KErW₂O₈ (C2/c, #15)
functional: DFT (r2SCAN)
rms vibrational amplitude of potassium along a single axis at T = 0 K: 0.060 Å
rms vibrational amplitude of erbium along a single axis at T = 0 K: 0.031 Å
rms vibrational amplitude of tungsten along a single axis at T = 0 K: 0.027 Å
rms vibrational amplitude of oxygen along a single axis at T = 0 K: 0.056 Å

InGa2N3 (Cmc21)
functional: r2SCAN+rVV10
bulk modulus K: 180 GPa

InAs (P-6m2)
functional: DFT (PBEsol)
average volume per atom: 21.8 Å3/atom
measured: InAs (F-43m): volume 27.79 Å³/atom (diffraction)

Cs₄P₂Se₉ (C2/c, #15)
functional: r2SCAN+rVV10
maximum directional lattice thermal conductivity at 300 K from the Boltzmann transport equation with r2SCAN: 0.40 W/(m·K)

Sc₄NiAl₁₂ (Im-3m, #229)
functional: DFT (r2SCAN)
abs. cross section per particle volume (small sphere in water, 400–700 nm): 12 μm²/μm³
abs. cross section per particle volume (small sphere in water, 700–1350 nm): 4.4 μm²/μm³

La2H5 (I41/amd)
functional: DFT (r2SCAN)
abs. cross section per particle volume (small sphere in water, 400–700 nm): 9.3 μm²/μm³
abs. cross section per particle volume (small sphere in water, 700–1350 nm): 9.2 μm²/μm³

Sr₄Zn (Pm-3m, #221), in the Sr₄Ag lattice
functional: DFT (PBEsol)
lowest optical-branch frequency at the BZ center (negative for an imaginary mode): 35.47 cm⁻¹
electron-phonon coupling constant λ: 0.600
mean free path of electrons at 300 K: 5.903 nm

GeSe (Cmcm, #63)
functional: r2SCAN+rVV10
calculated lowest direct bandgap: 0.87 eV
measured: GeSe (orthorhombic layered, Pnma): smallest direct gap 1.21 eV (300 K, photoreflectance)

CdCl2-type CoCl2 (R-3m)
functional: r2SCAN+U+rVV10
bulk modulus K: 28 GPa
measured: bulk modulus 22.9 GPa

SrCdGe (Pnma, #62)
functional: DFT (r2SCAN)
imaginary part of the interband dielectric function at 3 eV: 16
imaginary part of the interband dielectric function at 5 eV: 4.6

LaInSe₂ (Amm2, #38)
functional: r2SCAN+rVV10
principal EFG component Vzz at the La site: 2.29 ×10²¹ V/m²
EFG asymmetry parameter η at the La site: 0.54
magnitude of CQ(La): 11.4 MHz
max. NQR freq. (La): 2.37 MHz
principal EFG component Vzz at the In site: -16.8 ×10²¹ V/m²
EFG asymmetry parameter η at the In site: 0.21

C2/m Zn2V2O7(110) on P-1 HfZrO4(110) [baddeleyite (110)]
functional: r2SCAN+rVV10
W_sep: 1.56 J/m²
minimum atom–atom distance between film and substrate: 1.90 Å
interface dipole (ID): 1.00 eV